Computed values

* DyHoGeCl$_2$ (P3m1, No. 156): r2SCAN+rVV10 VB1–VB2 splitting 0.00 eV
* HgBr2 (Cmc21): DFT-HSE06 computed bandgap energy 3.31 eV; vs lab value: band gap 3.3 eV
* Al$_2$GeTe (I$\bar{4}$2d, No. 122), shear strain of +1.5% between the [100] and [001] directions: DFT-PBEsol lowest Γ-point phonon frequency excluding acoustic modes (imaginary reported as negative) 65.86 1/cm
* film of hexagonal Tm (0001) on hexagonal Hf (0001): r2SCAN+rVV10 work of separation per unit area 3.06 J/m², shortest nearest-neighbour distance across the interface 3.02 Å, contact potential V$_c$ -1.28 eV
* ordered Hf$_{0.5}$Ti$_{0.5}$S$_3$ (Pm, No. 6): r2SCAN+rVV10 1D u$_{rms}$(Hf) at 298 K 0.078 Å, 1D u$_{rms}$(Ti) at 298 K 0.082 Å, 1D u$_{rms}$(S) at 298 K 0.098 Å
* ordered CdTe$_{0.5}$Se$_{0.5}$ (P$\bar{4}$m2, No. 115): r2SCAN and r2SCAN+rVV10 (remark: signs depend on the cell's orientation) linear EO (Pockels) coefficient r$_{51}$ -4.61 pm/V, linear EO (Pockels) coefficient r$_{13}$ -4.48 pm/V
* ZnSbAsO$_6$ (P$\bar{3}$1c, No. 163): DFT-r2SCAN number of 3d electrons per zinc atom in filled states 10, DOS-weighted average of E − E$_{VBM}$ over occupied Zn 3d states -3.95 eV, number of 5s electrons per antimony atom in filled states 0.7, DOS-weighted average of E − E$_{VBM}$ over occupied Sb 5s states -8.04 eV, number of 5p electrons per antimony atom in filled states 1.1, DOS-weighted average of E − E$_{VBM}$ over occupied Sb 5p states -4.61 eV
* PtSnS (platinum tin sulfide) (P2$_1$3, No. 198): DFT-r2SCAN shear modulus 66.3 GPa, Young modulus 169 GPa, lateral contraction ratio ν 0.27, volumetric mass density 9.81 g/cm^3, bulk modulus 124 GPa, universal anisotropy factor A$_U$ 0.14; vs lab value: PtSnS (orthorhombic): density 10.06 g/cm³ (X-ray density)